Computed values

Task: estimate the r²SCAN result for BaPdSi2 (No. 59).
Answer: volume 22.8 Å³ per atom

Q: What does r2SCAN+rVV10 give for AcBrGeMg (No. 166)?
A: The volume is 30.6 Å³ per atom.

Task: estimate the WC result for 6H-SiC (P63mc) (+2.4% biaxial strain in the (0001) plane).
Answer: volume 10.8 Å³ per atom
In the lab, unstrained SiC (6-layer polytype, P63mc) shows a volume of 10.36 Å³/atom (diffraction).

Q: What does r²SCAN give for Al3Co4Fe (No. 123)?
A: The volume is 11.4 Å³ per atom.